Calculated properties

Q: What does r2SCAN give for Hf6AlGa [P-6m2]?
A: The reflectivity at 589 nm is 50.38 %, the RI at 589 nm is 3.078, the RI at 193 nm is 1.545 and the imaginary refractive index (193 nm) is 2.118.

Task: estimate the r2SCAN result for Ti2V2C3 [C2/m].
Answer: atomic volume 11 A^3/atom

Task: estimate the r2SCAN+SOC result for Cu$_{2}$SeSnTe$_{3}$Zn [#8] (remark: The undoped crystal's own electrons and holes change the coefficient by 10 μV/K or more up to 10²⁰ per cm³ at 300 K, up to 10²⁰ at 600 K and up to 10²⁰ at 900 K, and the second set's often at heavier doping and lower temperature too. Those values, of which some even have their sign reversed, hang on the overlap, and on giving electrons and holes the same relaxation time. r2SCAN can close a real gap. HSE06 gives these bands a gap of 0.27 eV).
Answer: intrinsic Seebeck coefficient at 300 K 5 μV K⁻¹, intrinsic Seebeck coefficient at 600 K -7 μV K⁻¹ and intrinsic Seebeck coefficient at 900 K -11 μV K⁻¹

Q: What does r2SCAN+U shifted to the HSE06 gap give for CuNiO$_{4}$Rb$_{2}$ [#43]?
A: The long-wavelength refractive index is 1.80, the ε$_{inf}$ is 3.23, the RI at 589 nm is 1.88, the birefringence Δn at long wavelengths is 0.492, the 589 nm birefringence is 0.607 and the V$_{d}$ is 13.

Q: What does PBEsol give for ordered Cs$_{1.5}$K$_{0.5}$AgAs [#6] (remark: doubtful)?
A: The average ε$_{∞}$ is 7.293 and the n$_{∞}$ (orientational average) is 2.701.

Q: What does r2SCAN give for amorphous Fe-B-Ta (20 at.% B and 8 at.% Ta, balance Fe) (remark: a learned potential made the glass; this method failed its lab check)?
A: The lattice thermal conductivity κ$_{L}$ at 300 K is 0.73 W/(m K).

Q: What does r2SCAN+rVV10 give for C18H15Cl3PSb [P-1]?
A: The formation energy is -0.1 eV/atom.

Q: What does r2SCAN give for FrO$_{10}$Sr$_{2}$Ta$_{3}$ [#123]?
A: The electric field gradient V$_{zz}$ at Fr is 3.82 ×10²¹ V/m², the Fr-site field-gradient asymmetry parameter is 0.00, the electric field gradient V$_{zz}$ at Sr is 1.83 ×10²¹ V/m², the Sr-site field-gradient asymmetry parameter is 0.00, the magnitude of the Sr quadrupole coupling constant is 13.5 MHz and the highest pure quadrupole resonance frequency of strontium is 2.25 MHz.

Q: What does PET-OMat-S (machine-learned potential) give for BaNi$_{2}$Si [#59]?
A: The softest optical mode frequency at q = 0 (negative if unstable) is 59.76 cm-1.

Experimentally, InN (P63mc) has a volume of 15.39 Å³/atom (diffraction).
Q: What does r2SCAN give for InN [#194]?
A: The atomic volume is 15 A^3/atom.

Q: What does r2SCAN+rVV10 give for Fm-3m Ir$_{2}$P (100)/Fd-3m Ge (100)?
A: The smallest cross-interface atomic separation is 2.45 angstrom and the dipole potential step across the interface is 0.70 eV.

Q: What does r2SCAN give for Ir$_{2}$Sn$_{3}$Ti$_{3}$ [#189]?
A: The second-order elastic constant C$_{11}$ is 241 GPa, the second-order elastic constant C$_{12}$ is 115 GPa, the second-order elastic constant C$_{13}$ is 88.7 GPa, the second-order elastic constant C$_{33}$ is 277 GPa and the second-order elastic constant C$_{44}$ is 69.8 GPa.

Task: estimate the r2SCAN result for Cs2PdH6 [Fm-3m] (at 3 GPa).
Answer: lattice parameter along the a axis 8.539 angstrom, D$_{calc}$ 4.036 g/cm3, mean NN distance 1.943 angstrom and average distance from the Cs site to its 12 nearest neighbors 3.062 angstrom

Task: estimate the HSE06 result for CsYIn2I4Br2 [P1] (+2% uniaxial strain along [001]).
Answer: theoretical minimum vertical band gap 3.084 eV

Task: estimate the r2SCAN+rVV10 result for Cl$_{8}$KTlZn$_{2}$ [#12].
Answer: centre of gravity of the occupied Zn 3d states with respect to the top of the valence band -5.18 eV, Cl 3p orbital occupancy per atom 5.6 and centre of gravity of the occupied Cl 3p states with respect to the top of the valence band -1.67 eV

Q: What does r2SCAN give for the (010) surface plane of AgMg$_{11}$Sr [#12] (outermost layer half a layer of Mg, subsurface 2 Mg and 2 Mg)?
A: The work function is 3.6 eV.